Computed values

trigonal Sc4C (P-3m1) by r²SCAN (remark: the magnetic order is undecided) => magnetic moment per atom 0.28 μB per atom
cuprite (Cu2O), substitutional Zn on the Cu site next to substitutional Na on the Cu site by r²SCAN => donor level (0/1+) above Ev 0.39 eV, acceptor level (1-/0) above Ev 0.88 eV
tetragonal CoCuSn2 (I-4m2) by r²SCAN (remark: doubtful) => E_f 0.38 eV/atom
gamma-In2Se3 (P61) by r²SCAN's bands fitted to HSE06's (with spin-orbit coupling) => Eg used (HSE06+SOC) 1.86 eV
tetragonal TiRh4Ga3 (P4/mmm) by r²SCAN => bulk elastic modulus 214 GPa
orthorhombic Bi2Se3 (Pnma) by r²SCAN+rVV10 => bulk elastic modulus 31 GPa [experiment: Bi2Se3 (R-3m): bulk modulus 32.9 GPa (powder, equation-of-state fit)]
monoclinic AgOCN (P21/m) by r²SCAN+rVV10 and r²SCAN => Frohlich constant for electrons 5.81, hole polaron coupling constant (Froehlich alpha) 5.86, mean LO phonon frequency ωLO 20 meV
single-layer WSi2N4 in contact with TiN(100) by r²SCAN+rVV10 => unrelaxed W_sep 0.466 J m⁻², out-of-plane spacing between the 2D layer and the electrode 3.114 Å, contact work function 2.814 eV, ΔE_vac on adding the sheet 0.093 eV